Q: What does r²SCAN+U give for Co3AsO6 [R3]?
A: The volume is 9.6 Å³ per atom.

Task: estimate the r²SCAN result for face-centered cubic elemental potassium.
Answer: volume 76.8 Å³ per atom
Experiment gives K (Im-3m) a volume of 75.62 Å³/atom (diffraction).